Benchmark for AgTlSe (Pnma)

Entropy at 300 K: calculated: DFT (PBEsol) 161.4 J/(K mol AgTlSe) | lab: 173.9 J/(mol K) (standard entropy, 298 K, EMF)